Calculated properties

Q: What does MACE-MPA-0 (machine-learned potential) give for Cu6GeO8 (No. 225) (under 6 GPa pressure)?
A: The mean atomic volume is 12 Å³/atom.

Q: What does r²SCAN give for Co8GaGe7 (No. 146)?
A: The mean atomic volume is 12 Å³/atom.

Q: What does r2SCAN+rVV10 give for YAu2 (No. 139)?
A: The mean atomic volume is 21 Å³/atom.

Q: What does r²SCAN give for Rb2TiHF7 (No. 11)?
A: The mean atomic volume is 16 Å³/atom.

Q: What does MACE-MPA-0+D3(BJ) (machine-learned potential) give for Cd2Hg4Se5S (No. 8)?
A: The mean atomic volume is 29 Å³/atom.

Q: What does r2SCAN+rVV10 give for Ba5Ga2Se8 (No. 64)?
A: The mean atomic volume is 30 Å³/atom.

Q: What does SevenNet-l3i5 (machine-learned potential) give for Sr2Cu2TiSe5 (No. 12)?
A: The mean atomic volume is 24 Å³/atom.

Task: estimate the PET-OMat-S (machine-learned potential) result for ordered CdS0.4Se0.6 (No. 139) (uniaxial strain ∥ [001]: -2.4%).
Answer: mean atomic volume 22 Å³/atom

Q: What does r²SCAN give for Na2USiO6 (I41/acd)?
A: The mean atomic volume is 14 Å³/atom.
When Na2USiO6 (I41/acd) is measured, the volume is 13.52 Å³/atom (diffraction).

Task: estimate the GGA-PBEsol result for Ca2MgN2 (No. 9).
Answer: mean atomic volume 16 Å³/atom

Task: estimate the r2SCAN+rVV10 result for EuRuB (No. 129).
Answer: mean atomic volume 20 Å³/atom

Task: estimate the r²SCAN result for TaSi (No. 63).
Answer: mean atomic volume 15 Å³/atom